Crystal; Space group; Case; Theory; Remark; Result; measured
Ag2SiO3 (silver metasilicate); Cmcm; -; PBEsol; -; "transverse speed of sound in a polycrystal 2.005 km/s; elastic Debye temperature 277.4 K"; -
Li2PtH2; I4/mmm; -; r2SCAN; -; volume 9.8 Å³/atom; -
zinc-blende aluminium phosphide; F-43m; (001) in-plane biaxial strain of +3%, no out-of-plane cell relaxation; PBE; doubtful: the result may have an error that comes from the set-up or the analysis; mean electron effective mass 0.37 m_e; -
CaYV2O6; P1; -; r²SCAN+U; -; density 4.92 g/cm³; -
Ba3Pb2Br10; Pnma; -; r²SCAN+rVV10; -; formation energy -1.95 eV/atom; -
AcRuSn2; P21/m; -; r2SCAN; -; formation energy -0.52 eV/atom; -
ScAl2N3; P3m1; -; r2SCAN; -; formation energy -1.63 eV/atom; -
InGaS2; -; sheet, two layers, turned 180°, S over In; r²SCAN+D3(BJ); -; "lattice constant a 3.711 Å; mean distance to the nearest neighbour 2.429 Å; height between the outermost atoms 12.95 Å; spacing of the two layers' centres 8.057 Å"; -
B8P7N; P3m1; -; PBEsol; -; "density 3.053 g/cm³; mean distance to the nearest neighbour 1.834 Å; lattice constant a 6.222 Å; lattice constant c 5.147 Å; mean distance from N to its 4 nearest neighbours 1.675 Å; mean distance from P to its 4 nearest neighbours 1.953 Å"; -
InGaAl2P4; I-42m; -; HSE06@PBE; -; calculated band gap 2.33 eV; -
Fe2Co2PtNi; P4/mmm; (110) surface, 8.2 Å film; PBE; -; work function 4.82 eV; -
KScBrCl2; Cmcm; -; r²SCAN+rVV10; -; "least plasma energy over polarisations 0.69 eV; share of sunlight that a flat surface absorbs 78 %; plasmonic quality −ε1/ε2 at 633 nm 0.00; reflectance at 633 nm 13 %"; -
2H-silicon; -; (10-10) in-plane biaxial strain of +3%, no out-of-plane cell relaxation; GFN1-xTB (tight binding); -; "energy relative to the unstrained cell 21.73 meV/atom; mean in-plane stress, positive in tension 4.687 GPa"; -
hexagonal lithium phosphide; P63/mmc; under biaxial strain of +1% in the (11-20) plane; r2SCAN; -; mean electron effective mass 0.31 m_e; -
TiVGe2Si2(1 1 0) surface; F222; 10.3 Å thin film; LDA; doubtful: it includes the strain energy of another functional's geometry; surface energy 2.30 J/m2; -
BaSr2Mg3Ge3; P21/m; -; PBE; -; volume 27.3 Å³/atom; -
InN (indium(III) nitride); -; film with its surfaces parallel to the (110) planes, around 11 Å in thickness; LAK; -; electron affinity 4.79 eV; -
Li4HgP2; Immm; -; r2SCAN; -; electronic permittivity 5.14; -
O3-type sodium chromite; -; double counting: following, kelvin: 600; PBEsol+DMFT at 600 K; -; magnetic ions' share of the states at the poorer edge of the gap by DMFT, taken as 0 if there is no gap or a wide band sets it 80 %; -
Na2Li3B5O10; P21/c; gap: HSE06, wavelength: 589, thickness: 500; r²SCAN with independent particles and HSE06's gap, where absorption reaches 1 per μm; -; photon energy at which absorption reaches 1 per μm 7.35 eV; -
Mg2TcO4; Imma; -; HSE06; -; "calculated least direct gap 3.16 eV; density 4.54 g/cm³"; -
Al3PN2; P3m1; -; PBEsol; -; "density 2.939 g/cm³; mean distance to the nearest neighbour 1.968 Å; lattice constant a 3.291 Å; lattice constant c 8.430 Å; mean distance from the N site to its 4 nearest neighbours 1.959 Å"; -
Cs4AuCl3; Pm-3m; -; r2SCAN; -; "density 3.93 g/cm³; energy above competing phases 23 meV/atom; cohesive energy 3.01 eV/atom"; -
Hf2TaPt3Sn3; I-4m2; -; PBE; -; formation energy -0.71 eV/atom; -
Li2CuGe; F-43m; -; PET-OMAD-S (machine-learned potential); -; volume 12.7 Å³/atom; -
CdCuAl4O8; F-43m; -; PBE; -; formation energy -2.34 eV/atom; -
omega-phase titanium; -; -; PBEsol; -; "density of states within about 0.2 eV of the Fermi level 0.962 states/eV per atom; mean Fermi velocity 2.294 10⁵ m/s; Drude plasma energy (mean over directions) 3.271 eV; Drude plasma energy (in the basal plane) 3.255 eV; Drude plasma energy (along c) 3.304 eV; resistivity times mean free path, ρλ (mean over directions) 13.82 10⁻¹⁶ Ω m²"; Ti (P63/mmc): plasma energy = 2.52 eV (Drude fit by eye to infrared optical constants)
Cs3Pt2Ge2Br; Cmcm; -; r²SCAN+rVV10; -; "density 5.83 g/cm³; cohesive energy 3.82 eV/atom; states at Fermi level 0.21 per eV per atom"; -
zinc-blende boron phosphide; -; uniaxial strain ∥ [111]: -4.5%, transverse dimensions constant; HSE06@PBE; -; calculated band gap 1.44 eV; unstrained BP (adamantine, F-43m): band gap = 2.0 eV (300 K)
ThSeS; Pnma; -; an independent-particle absorption spectrum (r²SCAN+rVV10, shifted to HSE06's gap); -; "photon energy at which absorption reaches 1 per μm 2.29 eV; electronic permittivity by independent particles 8.90; spread of the onset of absorption between polarisations 0.23 eV; calculated height of the onset of absorption above the band gap 1.13 eV"; -
Sc2(CN2)3; R-3c; -; r2SCAN; -; formation energy -0.86 eV/atom; -
WMo3; P4/mmm; -; PET-OMAD-S (machine-learned potential); -; "elastic constant C44 86.74 GPa; Poisson's ratio (Hill average) 0.334; longitudinal speed of sound in a polycrystal 5.630 km/s; transverse speed of sound in a polycrystal 2.808 km/s; elastic Debye temperature 376.8 K"; -